Q: What does r2SCAN give for V₃Cr₄Mn (P4/mmm)?
A: The magnetisation is 0.15 T and the spin polarisation at Fermi level is -71 %.

Q: What does r2SCAN give for BiTa7O19 (P-6c2) (remark: signs depend on the cell's orientation)?
A: The Pockels coefficient (r22) is -0.44 pm/V.

Q: What does r2SCAN with HSE06 band edges give for a zirconium atom occupying a hafnium lattice site in baddeleyite-type HfO₂ (remark: further charges may be stable)?
A: The unpaired electrons (charge 0) is 0.00, the unpaired electrons (charge -1) is 1 and the unpaired electrons (charge -2) is 0.00.

Task: estimate the MS-B86bl result for Y₄FeRuNi₂ (I4/mmm) (biaxially strained by -2.25% in the (110) plane).
Answer: density of states within about 0.2 eV of the Fermi level 0.391 states/eV per atom

Q: What does PBEsol give for HfPdFeGa (I-4m2) (shear strain of +3.6% between the [001] and [110] directions)?
A: The net magnetic moment is 0.0 μB/atom.

Q: What does r2SCAN give for Gd₂MoO₃(SeO₃)₃ (P-1)?
A: The volume is 14 Å³/atom.
Experimentally, it has a volume of 13.41 Å³/atom (293 K, diffraction).

Q: What does r2SCAN give for LiNi₂Si (Fm-3m)?
A: The absorption of a small sphere in water (400 to 700 nm) is 27 μm²/μm³ and the absorption of a small sphere in water (700 to 1350 nm) is 7.0 μm²/μm³.

Q: What does HSE06 with spin–orbit coupling give for IrSbP (P2₁/c)?
A: The undoped Seebeck coefficient (best conducting, 900 K) is 584 μV/K, the undoped Seebeck coefficient (second, 900 K) is 404 μV/K and the undoped Seebeck coefficient (third, 900 K) is 65 μV/K.

Task: estimate the r2SCAN result for Lu₃CuO₆ (P-1).
Answer: gap slope with pressure 5.3 meV/GPa, calculated gap slope with log volume -0.87 eV, calculated least direct gap slope with log volume -0.08 eV and hydrostatic bulk modulus 165 GPa

Task: estimate the r2SCAN result for La₁₁Ni₄Zn₉ (Cmmm).
Answer: mean Bader charge (La) 1.13 e, mean Bader charge (Ni) -1.09 e and mean Bader charge (Zn) -0.90 e

Q: What does r2SCAN give for the (10-11) surface plane of Ta₄GaC₃ (P6₃/mmc) (Ta termination above C (out of TaC), Ga (out of TaGa), Ta (out of TaGa), Ta, Ta, C, C, TaC, TaGa, C, Ta (out of TaGa) and Ta)?
A: The work function is 3.7 eV.

Q: What does HSE06 give for Cu₃Se₂ (R32) (remark: without LO-TO splitting)?
A: The highest zone-center phonon frequency is 204 cm-1.